Simulation summary

We ran DFT (r2SCAN) on La2TiCo16 (space group R3m) and found that its intraband plasma frequency is 2.20 eV, its rms band velocity at the Fermi level is 1.71 ×10⁵ m/s, its ρ·λ is 25.8 ×10⁻¹⁶ Ω m², its ħω_p,min is 2.10 eV, its maximum plasma frequency is 2.25 eV and its resistivity × MFP along the best axis is 24.6 ×10⁻¹⁶ Ω m².
When Zr2NbIn (space group P4/mmm) is calculated with DFT (r2SCAN), the intraband plasma frequency is 4.26 eV, the rms band velocity at the Fermi level is 4.16 ×10⁵ m/s, the ρ·λ is 11.8 ×10⁻¹⁶ Ω m², the ħω_p,min is 2.63 eV, the maximum plasma frequency is 4.88 eV and the resistivity × MFP along the best axis is 9.11 ×10⁻¹⁶ Ω m².
We ran DFT (r2SCAN) on Y4RuIr (space group P21/c) and found that its intraband plasma frequency is 2.37 eV, its rms band velocity at the Fermi level is 3.46 ×10⁵ m/s, its ρ·λ is 31.7 ×10⁻¹⁶ Ω m², its ħω_p,min is 2.33 eV, its maximum plasma frequency is 2.41 eV and its resistivity × MFP along the best axis is 30.5 ×10⁻¹⁶ Ω m².
We ran DFT (r2SCAN) on Ba2IrAuZn6 (space group Fm-3m) and found that its intraband plasma frequency is 2.05 eV, its rms band velocity at the Fermi level is 3.09 ×10⁵ m/s and its ρ·λ is 43.6 ×10⁻¹⁶ Ω m².
When RhAu2Zn2 (space group Cmmm) is calculated with DFT (r2SCAN), the intraband plasma frequency is 5.80 eV, the rms band velocity at the Fermi level is 9.19 ×10⁵ m/s, the ρ·λ is 14.2 ×10⁻¹⁶ Ω m², the ħω_p,min is 5.40 eV, the maximum plasma frequency is 6.11 eV and the resistivity × MFP along the best axis is 12.7 ×10⁻¹⁶ Ω m².
When YNb2Si2 (space group I4/mmm) is calculated with DFT (r2SCAN), the intraband plasma frequency is 4.02 eV, the rms band velocity at the Fermi level is 6.01 ×10⁵ m/s, the ρ·λ is 19.6 ×10⁻¹⁶ Ω m², the ħω_p,min is 2.63 eV, the maximum plasma frequency is 4.56 eV and the resistivity × MFP along the best axis is 16.3 ×10⁻¹⁶ Ω m².
When Sc3Al (space group P6_3/mmc) is calculated with DFT (r2SCAN), the intraband plasma frequency is 2.70 eV, the rms band velocity at the Fermi level is 2.67 ×10⁵ m/s, the ρ·λ is 19.5 ×10⁻¹⁶ Ω m², the ħω_p,min is 2.63 eV, the maximum plasma frequency is 2.82 eV and the resistivity × MFP along the best axis is 17.6 ×10⁻¹⁶ Ω m².
When pyrite iridium ditelluride is calculated with DFT (r2SCAN), the intraband plasma frequency is 3.63 eV, the rms band velocity at the Fermi level is 3.87 ×10⁵ m/s and the ρ·λ is 15.3 ×10⁻¹⁶ Ω m². Experiment gives IrTe2 (P-3m1) a plasma energy of 4.84 eV (roughly, in the basal plane, at 300 K, by optical reflectance, on a single crystal).
We ran DFT (r2SCAN) on Sr3Pd20Si6 (space group Fm-3m) and found that its intraband plasma frequency is 3.03 eV, its rms band velocity at the Fermi level is 4.14 ×10⁵ m/s and its ρ·λ is 23.5 ×10⁻¹⁶ Ω m².
We ran DFT (r2SCAN) on ordered Ag3In0.5Ga0.5 (space group R-3) and found that its intraband plasma frequency is 6.09 eV, its rms band velocity at the Fermi level is 10.2 ×10⁵ m/s, its ρ·λ is 14.3 ×10⁻¹⁶ Ω m², its ħω_p,min is 5.92 eV, its maximum plasma frequency is 6.17 eV and its resistivity × MFP along the best axis is 14.0 ×10⁻¹⁶ Ω m².
When La2Ir4GaSn3 (space group P-4m2) is calculated with DFT (r2SCAN), the intraband plasma frequency is 3.52 eV, the rms band velocity at the Fermi level is 3.91 ×10⁵ m/s, the ρ·λ is 17.0 ×10⁻¹⁶ Ω m², the ħω_p,min is 2.49 eV, the maximum plasma frequency is 3.94 eV and the resistivity × MFP along the best axis is 14.0 ×10⁻¹⁶ Ω m².
We ran DFT (r2SCAN) on Sr2MnPd3Sn4 (space group P-4m2) and found that its intraband plasma frequency is 4.22 eV, its rms band velocity at the Fermi level is 5.97 ×10⁵ m/s, its ρ·λ is 16.9 ×10⁻¹⁶ Ω m², its ħω_p,min is 2.16 eV, its maximum plasma frequency is 4.94 eV and its resistivity × MFP along the best axis is 12.3 ×10⁻¹⁶ Ω m².
We ran DFT (r2SCAN) on SrCaZnAl (space group F-43m) and found that its intraband plasma frequency is 4.98 eV, its rms band velocity at the Fermi level is 6.86 ×10⁵ m/s and its ρ·λ is 14.3 ×10⁻¹⁶ Ω m².
We ran DFT (r2SCAN) on Sr2Ni2GeN (space group Immm) and found that its intraband plasma frequency is 3.35 eV, its rms band velocity at the Fermi level is 4.05 ×10⁵ m/s, its ρ·λ is 21.5 ×10⁻¹⁶ Ω m², its ħω_p,min is 1.11 eV, its maximum plasma frequency is 4.92 eV and its resistivity × MFP along the best axis is 12.0 ×10⁻¹⁶ Ω m².
When Pd2PtAg (space group Cmmm) is calculated with DFT (r2SCAN), the intraband plasma frequency is 6.27 eV, the rms band velocity at the Fermi level is 4.76 ×10⁵ m/s, the ρ·λ is 6.79 ×10⁻¹⁶ Ω m², the ħω_p,min is 5.64 eV, the maximum plasma frequency is 7.25 eV and the resistivity × MFP along the best axis is 5.30 ×10⁻¹⁶ Ω m².
We ran DFT (r2SCAN) on ScHfFeCo (space group F-43m) and found that its intraband plasma frequency is 3.67 eV, its rms band velocity at the Fermi level is 5.26 ×10⁵ m/s and its ρ·λ is 19.4 ×10⁻¹⁶ Ω m².